r²SCAN+D4 predicts that BiAgF5 (space group C2/c) has a cell volume per atom of 17 Å3/atom. rSCAN predicts that ordered In0.25Ga0.75P (space group P-4m2) has a theoretical band gap of 1.8 eV. GFN1-xTB (tight binding) predicts that SiGe (space group P63/mmc) has a frequency of the lowest Γ-point optical mode (negative values denote imaginary frequencies) of 64.52 cm^-1. HSE06 predicts that AlPO4 (space group Fddd) has a theoretical band gap of 7.4 eV. In experiments on AlPO4 (phase not stated), the optical gap is 8.1 eV. HSE06 predicts that Mg2GeAs2 (space group Cm) has a net spin moment of 0.0 μB/atom. r²SCAN+rVV10 predicts that BiLuAg2S4 (space group R-3m) has a ρ_calc of 7.17 g/cc, a formation energy ΔEcp relative to the most competing phases of 14 meV/atom and a cohesion energy of 4.13 eV atom⁻¹. r2SCAN predicts that Lu4O5S (space group P-3m1) has a ρ_calc of 9.66 g/cc, a formation energy ΔEcp relative to the most competing phases of 49 meV/atom and a cohesion energy of 7.06 eV atom⁻¹. PBE predicts that LiHgOCl (space group Pmma) has a ρ_calc of 5.66 g/cc, a formation energy ΔEcp relative to the most competing phases of -7 meV/atom and a cohesion energy of 2.69 eV atom⁻¹. r²SCANh gives TlLiS2 (space group I-42d) a cell volume per atom of 24 Å3/atom. PBE predicts that BiRh6SbAs3 (space group P-6m2) has a cell volume per atom of 17 Å3/atom. r2SCAN gives NaSbO3 (space group Fd-3m) an average sound velocity vm of 4.63 km/s, a maximum sound velocity over all directions of 7.26 km/s, a lowest elastic wave velocity along any direction of 3.88 km/s, a polycrystalline acoustic impedance of 33.6 MRayl and a Cahill's glass limit of the phonon thermal conductivity at 300 K of 1.23 W/m-K. RPBE gives rock-salt magnesium sulphide ((001) in-plane biaxial strain of +1%) a cell volume per atom of 19 Å3/atom. In experiments on unstrained MgS (Fm-3m), the volume is 17.61 Å³/atom (diffraction).